1. As2Ni4Sc (001) surface (P42/mnm), 9.3 Å thick: hybrid DFT (HSE06) computed band gap 0.0 eV
2. AsNbP (Cm): HISS (remark: doubtful: so small a gap may close between the k-points) computed band gap 0.1 eV
3. Cs2Be2BrCl5 (Cm): RS-DDH computed band gap 8.5 eV
4. C2N2O6Se2 (C2/c), fixed C2N2O6S2 cell: MN15 computed band gap 6.9 eV
5. Be2Cl8Cs3 (R-3m): hybrid DFT (HSE06) computed band gap 0.0 eV
6. K2N2Si (Ibam): hybrid DFT (HSE06) computed band gap 3.2 eV
7. wurtzite CdTe, +0.5% strain applied along the [0001] axis: sX-LDA computed band gap 1.3 eV; vs lab value: CdTe (P63mc): band gap 1.47 eV (film, UV-Vis absorption)
8. ordered In0.2Al0.8Sb (I-4m2), (001) biaxial strain, ε = -0.8%: HSE03 computed band gap 1.5 eV
9. CaLiO4P (I-4): hybrid DFT (HSE06) computed band gap 7.6 eV
10. CaNaO4V (Cmcm): hybrid DFT (HSE06) computed band gap 5.3 eV
11. AsY2 (Pnma): r2SCAN+rVV10 computed band gap 0.0 eV
12. BaO6RuV (11-20) surface (P312), 5.1 Å thick: hybrid DFT (HSE06) (remark: not the ground state) computed band gap 2.7 eV
13. AgMnF5 (P-1): hybrid DFT (HSE06) computed band gap 0.0 eV
14. MoS2 (R3m), fixed MoSe2 cell: PBE0 computed band gap 1.4 eV
15. Cu2HfMnS4 (I-42m), (010) biaxial strain, ε = -1%: LC-ωPBE computed band gap 7.5 eV
16. Hf2SSe5V (P3m1): TM computed band gap 0.0 eV